Computed values

Compound	Symmetry	System	Method	Remark	Result	experiment
HfOS	P213, #198	S_{O}, in the growth that favours it most	r2SCAN with HSE06 band edges	further charges may be stable	energy of defect formation with the Fermi level at the gap centre 1.59 eV	-
Li2GeO3	Cmc21, #36	-	revPBE	-	V/N 11.4 Å^3/atom	volume = 10.66 Å³/atom (diffraction)